For gadolinium (Gd), the electron affinity is 20 kJ/mol. The element uranium (U) has an electron affinity of 30 kJ/mol. For hydrogen (H), the electron affinity is 73 kJ/mol. The electron affinity of chromium (Cr) is 65 kJ/mol.